Compound, Symmetry, Case, observed, Method, Remark, Total magnetic moment per atom [μB per atom]
Ta4CoC2, No. 63, -, -, DFT-r2SCAN, -, 0.00
LiAgPu2Se4, No. 10, -, -, DFT-r2SCAN, -, 1.25
Hf4N5, C2/m, -, -, DFT-r2SCAN, -, 0.00
V2CoGa, No. 71, -, -, DFT-r2SCAN, -, 0.00
Sc5AlSn3, No. 193, -, -, DFT-r2SCAN, -, 0.00
GdCrO4, No. 98, -, "GdCrO4 (I41/amd): saturation moment per atom 1.312 μB (powder, 4 K, SQUID magnetometry at 9 T)", r²SCAN+U, -, 1.33
Rh2Pt5, C2/m, -, -, DFT-r2SCAN, -, 0.57
CoNi3Pd2, P3m1, on the lattice of CoNi3Cu2, -, DFT-HSE06, -, 0.80
Ti3Mn4P4, Immm, -, -, DFT-r2SCAN, -, 0.00
Gd4Zn5Ge6, No. 36, -, -, DFT-r2SCAN, -, 0.00
CoCN2, P63/mmc, -, -, DFT-r2SCAN, -, 0.00
perovskite HgMnO3, -, -, -, DFT-r2SCAN, -, 0.00
Co3Pt, I4/mmm, -, -, mBEEF, -, 1.53
CsSrRuCl6, P312, -, -, r²SCAN+rVV10, -, 0.00
NiCo3Al2, P4/mmm, -, -, HSE12s, doubtful: the cell isn't fully relaxed, 1.07
CuFeO2, No. 161, -, "CuFeO2 (delafossite, rhombohedral, R-3m): saturation moment per atom 1.25 μB (powder, in a saturating field, 8 K, pulsed-field magnetization)", r²SCAN+U, -, 0.00